amorphous Si51Mg28Y21 oxynitride with 28% N | a learned potential | density: 3.395 g/cm³ | number density: 80.117 atoms/nm³ | mean coordination of the cations: 4.784
tetragonal MnFe₁₁Pt₄Pd₂Ni₂ (#107) | PBEsol | volume: 12.4 Å³/atom
tetragonal In₅As₃Sb₂ (#119) | revPBE0 | calculated smallest direct gap: 0.620 eV; vs experiment: InAs0.6Sb0.4 (random alloy without CuPt ordering, F-43m): band gap = 0.12 eV (film, 13 K, photoluminescence)
hexagonal HfNiZn (#189) | r2SCAN | electrons per atom (filled shells, Hf 5d): 3.4 | band centre from the Fermi level (filled shells, Hf 5d): -2.44 eV | electrons per atom (filled shells, Ni 3d): 8.9 | band centre from the Fermi level (filled shells, Ni 3d): -2.26 eV | electrons per atom (filled shells, Zn 3d): 9.9 | band centre from the Fermi level (filled shells, Zn 3d): -7.29 eV
amorphous Sb₃₁Ge₁₇Te₅₂ | r2SCAN+rVV10 (remark: a learned potential made the glass) | density: 5.787 g/cm³ | Young's modulus: 24.003 GPa | mean coordination: 2.805 | mean bond length: 2.838 Å | formation energy: 0.031 eV/atom
monoclinic Cs₂AlPu₃O₁₂ (#12) | r2SCAN+U | electrons per atom (filled shells, Pu 5f): 4.7 | band centre from the valence band top (filled shells, Pu 5f): -1.99 eV | electrons per atom (filled shells, O 2p): 4.5 | band centre from the valence band top (filled shells, O 2p): -2.49 eV
tetragonal Cs₅Au₄I (#123) | r2SCAN | formation energy: -0.64 eV/atom
triclinic GaSe₂ (#1), Se vacancy (V_{Se}), under growth conditions most conducive to the defect, on the 1a site at (0.5, 0.89, 0.24) | r2SCAN+rVV10 with HSE06 band edges (remark: From another starting structure this defect rearranged the whole cell, so a lower form exists, its energies are upper limits, and its levels may be wrong) | formation energy with Fermi level in mid gap: 0.85 eV